formula, space group, system, experiment, theory, result
Ag8In2Sn, "C2/m, no. 12", -, -, DFT-r2SCAN, volume 19 Å³ per atom
CaSc2VO6, "P1, no. 1", T = 300 K, -, r²SCAN+U, frequency below which heat is carried in 100 nm grains (50%) 90 cm-1; frequency below which heat is carried in 100 nm grains (90%) 245 cm-1
CdSe2O5, "C2/c, no. 15", -, "volume 14.89 Å³/atom (298 K, diffraction)", DFT-r2SCAN, volume 15 Å³ per atom
Pt3B2, "R-3c, no. 167", -, -, DFT-r2SCAN, formation energy -0.2 eV per atom